{"compound": "Mn3NP", "space_group": "Cmcm, #63", "system": "spins ferromagnetic", "method": "r2SCAN meta-GGA", "net magnetic moment μ [μB/atom]": 1.66}
{"compound": "rock salt YN", "method": "revTPSS", "V/N [Å³/atom]": 14.7, "experiment": "volume 14.65 Å³/atom (diffraction)"}
{"compound": "W2IrPt", "space_group": "Pmmm, #47", "method": "r2SCAN meta-GGA", "stiffness matrix element C11 [GPa]": 696, "stiffness matrix element C12 [GPa]": 242, "stiffness matrix element C13 [GPa]": 85.2, "stiffness matrix element C22 [GPa]": 558, "stiffness matrix element C23 [GPa]": 216, "stiffness matrix element C33 [GPa]": 691}
{"compound": "Nd2Al3Ge4", "space_group": "Cmce, #64", "method": "r2SCAN meta-GGA", "remark": "4f levels left out", "calculated bandgap [eV]": 0.00}
{"compound": "Zr2BAs", "space_group": "Cmcm, #63", "method": "HSE06 hybrid DFT", "lowest q = 0 optical phonon frequency ν_opt (minus sign if imaginary) [1/cm]": 77.75}
{"compound": "CsYCdBr6", "space_group": "P312, #149", "method": "r2SCAN+rVV10 shifted to the HSE06 gap", "absorption threshold for vertical transitions at α = 1 μm⁻¹ [eV]": 4.77, "calculated absorption onset relative to the band gap [eV]": 0.11, "absorption threshold for vertical transitions at α = 10 μm⁻¹ [eV]": 5.12, "α_direct at λ = 589 nm [per μm]": 0.00, "theoretical maximum power conversion efficiency of a 0.5 μm thick solar cell from direct absorption [%]": 0.0}
{"compound": "GeSi2Se6", "space_group": "C2/c, #15", "method": "r2SCAN+rVV10 shifted to the HSE06 gap", "refractive index n (λ → ∞)": 2.62, "ion-clamped dielectric constant": 6.84, "index of refraction n for 589 nm light": 2.88, "Δn (long-wavelength limit)": 0.153, "optical birefringence at 589 nm": 0.235, "absorption threshold for vertical transitions at α = 1 μm⁻¹ [eV]": 2.45}
{"compound": "C6H3Cl3O", "space_group": "P21/c, #14", "method": "r2SCAN+rVV10", "E_above_hull [meV/atom]": 211, "cohesive energy E_c [eV per atom]": 4.86, "mass density [g/cm³]": 1.90}
{"compound": "ScVCo", "space_group": "Imma, #74", "method": "r2SCAN meta-GGA", "principal EFG component V_zz at the Sc site [×10²¹ V/m²]": 2.29, "quadrupole asymmetry parameter for scandium": 0.93, "magnitude of e²qQ/h at the Sc site [MHz]": 12.2, "highest Sc NQR frequency [MHz]": 2.37, "principal EFG component V_zz at the V site [×10²¹ V/m²]": 3.09, "quadrupole asymmetry parameter for vanadium": 0.30}
{"compound": "Zn3TeSe2", "space_group": "Cc, #9", "system": "Fe incorporated on the Zn sublattice, site 4a at 0.03 0.41 0.02, in the growth that favours it most", "method": "r2SCAN+rVV10 with HSE06 band edges", "formation energy at the VBM for charge state +1 [eV]": -0.14, "formation energy at the VBM for charge state 0 [eV]": 0.42, "formation energy at the VBM for charge state -1 [eV]": 2.39}
{"compound": "inverse spinel NiGa2O4 (110)", "space_group": "Imma, #74", "system": "outermost layer a half-occupied layer of Ga, subsurface NiGaO4", "method": "r2SCAN+U", "calculated surface band gap [eV]": 1.78}
{"compound": "Sc4SbTeSe2", "space_group": "P2/m, #10", "method": "r2SCAN meta-GGA", "electronic DOS at the Fermi energy [per eV per atom]": 0.53}